hybrid DFT (HSE06) run on SrMn2O4 in Pbcm finished: highest Mn on-site moment magnitude within atom-centered spheres = 3.28 μB
DFT (r2SCAN) run on RhMoV2 in Cmcm, No. 63 finished: Im ε_inter at ħω = 3 eV = 27, Im ε_inter at ħω = 5 eV = 12
r²SCAN+rVV10 run on 44.9Nb2O5-29TiO2-10.1SiO2-15.9TeO2 glass (mol%) (remark: a learned potential made the glass) finished: harmonic heat capacity at 500 K = 0.600 J/g·K, harmonic heat capacity at 600 K = 0.623 J/g·K
DFT (r2SCAN) run on In5HfSc4 in P4/mmm, No. 123 (remark: metallic, and in good metals electrons carry most of the heat) finished: K/G = 1.66, speed of longitudinal sound waves = 4.49 km/s, shear wave velocity = 2.59 km/s, average sound velocity = 2.88 km/s, Θ_D = 306 K, glass limit of κ_lat = 0.69 W/m-K
DFT (r2SCAN) run on LuCeLaPN5 in Fmmm, No. 69, (111) face finished: surface energy γ = 1.57 J/m^2
hybrid DFT (HSE06) run on ZnMoO4 (zinc molybdenum oxide) in P2/c, No. 13, (111) face, O-terminated, with O beneath, from the bulk band edges finished: CBM depth below vacuum = 5.07 eV
hybrid DFT (HSE06) run on NpCu2Ra2Se5 in C2/m, No. 12 finished: theoretical smallest valence-to-conduction band separation at the same k-point = 1.47 eV
DFT (r2SCAN) run on AuVSc2N in P4/mmm, No. 123 finished: avg. Bader charge (Sc) = 1.65 e, avg. Bader charge (V) = 0.97 e, avg. Bader charge (Au) = -2.32 e, avg. Bader charge (N) = -1.94 e
DFT (r2SCAN) run on YLaSrF8 in C2, No. 5 finished: formation energy = -4.38 eV per atom
DD-RSH-CAM run on SnIn2ZnP4 in I-42m, No. 121, point defect V_P finished: E(+1/0) - E_VBM = 0.86 eV, E_CBM - E(+1/0) = 0.66 eV, E(0/-1) - E_VBM = 0.96 eV, E_CBM - E(0/-1) = 0.56 eV
DFT (r2SCAN) run on HfYGe in I4/mmm, No. 139 finished: main component V_zz of the EFG tensor at Ge = -0.28 ×10²¹ V/m², electric field gradient asymmetry η at the germanium nucleus = 0.00, abs(C_Q) for Ge = 1.34 MHz, highest Ge NQR frequency = 0.223 MHz
hybrid DFT (HSE06) run on VCoRuSi in F-43m finished: theoretical band gap E_g = 0.46 eV
DFT (r2SCAN) run on GaAu6Ca2 in P-3m1, No. 164 finished: plasma frequency ω_p = 5.44 eV, RMS Fermi velocity = 7.85 ×10⁵ m/s, ρλ = 14.3 ×10⁻¹⁶ Ω m², minimum plasma energy ħω_p = 4.53 eV, maximum plasma frequency = 5.84 eV, ρλ along the most favorable axis = 12.7 ×10⁻¹⁶ Ω m²
DFT (PBEsol) run on Ba4Na4SeS3F4 in I4mm finished: BaNaSeF–BaNaSF mixing energy (P4/nmm endmembers as reference) = 2.301 meV/atom, hole effective mass m_h* harmonically averaged over directions = 1.053 mₑ
DFT (r2SCAN) run on Y2MnPt9 in P4/mmm finished: site-projected magnetic moment of Mn = 4.16 μB
DFT (r2SCAN) run on Ba6NiAu3 in P21/c finished: Ba 5d PDOS at E_F (states/eV/Ba atom) = 0.66, Ni 3d PDOS at E_F (states/eV/Ni atom) = 0.15, Au 5d PDOS at E_F (states/eV/Au atom) = 0.025
r²SCAN shifted to the HSE06 gap run on NaYO2 (sodium yttrium oxide) in R-3m, No. 166 finished: direct-transition absorption onset at α = 1 × 10⁴ cm⁻¹ = 6.06 eV, theoretical absorption edge offset above E_g = 0.04 eV, direct-transition absorption onset at α = 10 × 10⁴ cm⁻¹ = 6.37 eV, absorption coefficient at 589 nm from direct transitions = 0.00 per μm, limiting efficiency of a 0.5-micrometre-thick solar cell based on the direct absorption spectrum = 0.0 %
DFT (r2SCAN) run on ScCuSrS3 in P21/m, No. 11 finished: energy separation between the two highest valence bands = 0.26 eV
DFT (r2SCAN) run on CuCaP in P63/mmc, No. 194 finished: S11 + S12 at 0 K = 4.75 1/TPa, S13 at 0 K = -1.72 1/TPa, S33 at 0 K = 10.7 1/TPa
DFT (r2SCAN) run on Rb6Si2O7 in P21/c, No. 14 finished: mean atomic volume = 19.1 A^3/atom [experiment: volume 18.53 Å³/atom (diffraction)]
HISS run on AlGaS2F2 in Pm finished: theoretical band gap E_g = 5.59 eV
DFT (r2SCAN) run on MgSiF6 (magnesium fluosilicate) in P312, No. 149 finished: theoretical smallest valence-to-conduction band separation at the same k-point = 9.10 eV
DFT (r2SCAN) run on Pd11SrSi in C2/m, No. 12 finished: abs. cross section per particle volume (small sphere in water, 400–700 nm) = 17 μm²/μm³, abs. cross section per particle volume (small sphere in water, 700–1350 nm) = 4.9 μm²/μm³
DFT (r2SCAN) run on AlZr3N in Cmcm, No. 63 finished: mean atomic volume = 17.5 A^3/atom
DFT (PBEsol) run on Cu2SiSe3 in Cc, No. 9, +1.5% (100) biaxial strain finished: median of the optical transition energies = 2.881 eV, strain energy = 3.917 meV/atom, average in-plane stress (tensile positive) = 2.113 GPa
DFT (r2SCAN) run on Ga2SiF6 in Fm-3m finished: effective mass of electrons = 0.62 mₑ
DFT (r2SCAN) run on Re2Ba6ON6 in R-3, No. 148 (remark: metallic, and in good metals electrons carry most of the heat) finished: K/G = 2.12, speed of longitudinal sound waves = 3.80 km/s, shear wave velocity = 2.05 km/s, average sound velocity = 2.29 km/s, Θ_D = 242 K, glass limit of κ_lat = 0.56 W/m-K
DFT (r2SCAN) run on Zn4SSe2Te in I-42m, No. 121 finished: formation energy = -0.79 eV per atom
r²SCAN+U+rVV10 shifted to the HSE06 gap run on Rb2TiCl4 in I4/mmm finished: long-wavelength refractive index = 1.68, high-frequency dielectric constant ε_∞ = 2.82, optical constant n at 589 nm = 1.71, long-wavelength birefringence = 0.008, double refraction for 589 nm light = 0.013, direct-transition absorption onset at α = 1 × 10⁴ cm⁻¹ = 3.70 eV
hybrid DFT (HSE06) run on Sr2Ba2AsSbBr2 in P2/m, No. 10 (remark: doubtful) finished: hole effective mass m_h* harmonically averaged over directions = 0.662 mₑ
DFT (r2SCAN) run on Al4Pt4Y3 in Immm, No. 71 finished: DOS at the Fermi level (SOC included) = 0.58 per eV per atom, atomization energy per atom with SOC = 5.50 eV per atom
r²SCAN+D3(BJ)-ATM run on Pt2Te3 in C2/m, No. 12 finished: DOS within ~0.4 eV of E_F = 0.316 states/eV per atom